When Li$_{2}$Sc(HPO$_{4}$)(PO$_{4}$) (space group P2$_{1}$, monoclinic) is calculated with r2SCAN meta-GGA, the volume is 11 Å³/atom.

We ran PET-OMat-S (machine-learned potential) on Sc$_{3}$In$_{3}$GaN$_{7}$ (scandium indium gallium nitride) (space group R3m, rhombohedral) (biaxially strained by +0.5% in the (0001) plane) and found that its volume is 12 Å³/atom.

When the Rh-Co-Pt compound Rh$_{21}$CoPt$_{2}$ (space group Immm, orthorhombic) is calculated with DFT (PBEsol), the volume is 14 Å³/atom.

When Mg$_{5}$ZnTe$_{6}$ (magnesium zinc telluride) (space group P$\bar{3}$1m, trigonal) (-1% [0001] uniaxial strain) is calculated with HISS+SOC, the volume is 26 Å³/atom.

We ran DFT (PBEsol) on the Ti-W compound Ti$_{2}$W (space group I4/mmm, tetragonal) (biaxially strained by +1.5% in the (001) plane) and found that its volume is 16 Å³/atom.

When the Ir-Pt compound Ir$_{5}$Pt (space group P4/mmm, tetragonal) is calculated with DFT (PBEsol), the volume is 14 Å³/atom.

When InCuBi2O2S2 (space group P-4m2) is calculated with rev-vdW-DF2, the volume is 19 Å³/atom.

We ran r2SCAN meta-GGA on SrHgSi (strontium mercury silicide) (space group P6$_{3}$/mmc, hexagonal) and found that its volume is 26 Å³/atom.

We ran r2SCAN meta-GGA on Ca2Pd4GaSi3 (space group P-4m2) and found that its volume is 18 Å³/atom.

We ran r2SCAN meta-GGA on rock-salt holmium monosulfide and found that its volume is 20 Å³/atom. When it is measured, the volume is 20.36 Å³/atom (diffraction).

When Mn$_{3}$CAs (space group Cmcm, orthorhombic) is calculated with r2SCAN meta-GGA, the volume is 12 Å³/atom.

We ran r2SCAN meta-GGA on the Ti-Pd-Sn compound Ti$_{2}$PdSn (space group I4/mmm, tetragonal) and found that its volume is 17 Å³/atom.

We ran r2SCAN meta-GGA on DyCuOSe (space group P4/nmm, tetragonal) and found that its volume is 16 Å³/atom.

When Nb12NiAl3 (space group Pmmm) is calculated with r2SCAN meta-GGA, the volume is 17 Å³/atom.

We ran r2SCAN meta-GGA on the La-Mg-In compound LaMg$_{2}$In$_{3}$ (space group P6$_{3}$/mmc, hexagonal) and found that its volume is 26 Å³/atom.

We ran HSE06 hybrid DFT on BePb4SSe4 (space group R3m) and found that its volume is 33 Å³/atom.